Computed values

According to r2SCAN, YSc2In3S6 (C2/m) has a ΔHf of -1.6 eV atom⁻¹.

According to r2SCAN, Ga9Mn3Si (#194) has a ΔHf of -0.1 eV atom⁻¹.

According to r2SCAN+rVV10, CsRbSe2SnTe (#12) has a ΔHf of -1.0 eV atom⁻¹.

According to r2SCAN+rVV10, ScRuGe (P-62m) has a ΔHf of -0.9 eV atom⁻¹.

At the SOGGA11 level, ordered Sn1.5Ge1.5Pb (#160) shows a ΔHf of 0.2 eV atom⁻¹.

At the r2SCAN level, Ba2MgPt3Sn4 (#115) shows a ΔHf of -0.8 eV atom⁻¹.

At the r2SCAN level, YRh4Bi (F-43m) shows a ΔHf of -0.4 eV atom⁻¹.

According to r2SCAN, CHf6N5 (#12) has a ΔHf of -1.8 eV atom⁻¹.

At the LDA level, GeNiW (#62) (remark: doubtful: it includes the strain energy of another functional's geometry) shows a ΔHf of -0.1 eV atom⁻¹.

At the r2SCAN level, La2P4ScZr (#10) shows a ΔHf of -1.7 eV atom⁻¹.

According to r2SCAN+rVV10, C4H12F10N2Th2 (#14) has a ΔHf of -1.9 eV atom⁻¹.

At the HSE06 level, FeInRh2 (#123) shows a ΔHf of -0.6 eV atom⁻¹.

At the PBEsol level, B4HN5Na2 (#62) shows a ΔHf of -1.0 eV atom⁻¹.

According to PBEsol, CoMnPd2Pt8 (#107) has a ΔHf of -0.1 eV atom⁻¹.

At the HSEsol level, N5Ta3 (#63) shows a ΔHf of -1.2 eV atom⁻¹. Measurements on it find a formation enthalpy of -1.101 eV/atom (powder, high-temperature oxide melt drop solution calorimetry).

According to r2SCAN, AsBa2CaO6 (#225) has a ΔHf of -2.5 eV atom⁻¹.

At the LDA level, S2Se2Te2Zr3 (#1) (P1 ordering, 60% unlike pairs) (remark: doubtful: it includes the strain energy of another functional's geometry) shows a ΔHf of -1.3 eV atom⁻¹.

At the PBEsol level, C2Mo2SiTi (#194) shows a ΔHf of -0.5 eV atom⁻¹.

According to r2SCAN+U, Cl4INaU (#12) has a ΔHf of -1.9 eV atom⁻¹.

At the r2SCAN level, a disordered solid solution of MgMo0.25Cr0.75O4 (#12) shows a ΔHf of -2.3 eV atom⁻¹.

At the optB88-vdW level, Al2Au2Zn (#59) (remark: doubtful: it includes the strain energy of another functional's geometry) shows a ΔHf of -0.4 eV atom⁻¹.

According to r2SCAN, AcAgOS (P4/nmm) has a ΔHf of -2.2 eV atom⁻¹.

According to AM05, chalcopyrite AgGaTe2 has a ΔHf of -0.2 eV atom⁻¹. As measured, it has a formation enthalpy of -0.3633 eV/atom.

At the r2SCAN level, Eu5O15Ta4 (#164) shows a ΔHf of -3.3 eV atom⁻¹.